First-principles data

formula  symmetry  case  functional  result  experiment
K3NaCr2O8  P-3m1  -  DFT (r2SCAN)  theoretical density 2.82 g cm⁻³; formation energy ΔEcp relative to the most competing phases -9 meV atom⁻¹; atomization energy per atom 4.52 eV atom⁻¹  density 2.767 g/cm³ (hexagonal)
hcp hafnium  -  +4.5% shear deformation between [0001] and [11-20]  revPBE  DOS near EF (about ±0.2 eV) 0.812 states/eV per atom; average vF 3.878 10⁵ m/s; orientationally averaged unscreened plasma frequency 4.078 eV; direction-averaged ρλ 13.93 10⁻¹⁶ Ω m²; strain energy per atom 8.267 meV atom⁻¹; shear stress τ 2.493 GPa  -
Al2 Ni1 Rh1  P4/mmm  -  PET-OMAD-S (machine-learned potential)  C44 112.4 GPa; Poisson's ratio (Voigt–Reuss–Hill average) 0.316; longitudinal sound velocity vl (polycrystalline) 6.122 km/s; polycrystalline shear wave velocity 3.173 km/s; θD^el 456.1 K  -
Br1 Lu1 S1  Pbcn  -  r2SCAN+D4  theoretical density 4.94 g cm⁻³  Br1 Lu1 S1 (FeOCl type, Pmmn): density 5.67 g/cm³ (X-ray density)
Cl7 Hf2  C2  -  r2SCAN+rVV10  V/N 27.3 Å³ per atom  -
Al1 Ga1 N2  P-4m2  -  DFT-PBEsol  electron effective mass 0.23 m_e  -
xenotime yttrium phosphate  I41/amd  -  DFT-PBEsol  C44 74.14 GPa; Poisson's ratio (Voigt–Reuss–Hill average) 0.310; longitudinal sound velocity vl (polycrystalline) 7.351 km/s; polycrystalline shear wave velocity 3.860 km/s; θD^el 563.6 K  -
orthorhombic iron disulfide  -  -  DFT (r2SCAN)  V/N 13.5 Å³ per atom  volume 13.61 Å³/atom (diffraction)
InGaTe2  R3m  -  HSE06+D3  V/N 31.1 Å³ per atom  -
Pb1 S4 Sr3  I4/mmm  carriers: both  a calculation of masses (PBEsol's bands fitted to HSE06's, with spin-orbit coupling)  smallest principal electron effective mass (HSE06) 0.15 m_e; maximum eigenvalue of the electron effective mass tensor at the HSE06 level 16.76 m_e; density of states effective mass for electrons mde with the HSE06 hybrid functional 0.75 m_e; assured DOS mass md* for electrons from HSE06 0.75 m_e; HSE06 conduction-band complexity factor 6.2; assured HSE06 conduction-band complexity factor 6.2  -
B1 Lu1 Rh3  Pm-3m  -  DFT-PBEsol  V/N 14.0 Å³ per atom  volume 13.99 Å³/atom (diffraction)
In1 Nb6 Sn1  F4132  -  DFT-PBE  theoretical density 8.71 g cm⁻³; formation energy ΔEcp relative to the most competing phases 15 meV atom⁻¹; atomization energy per atom 6.00 eV atom⁻¹; DOS at EF 1.91 per eV per atom  -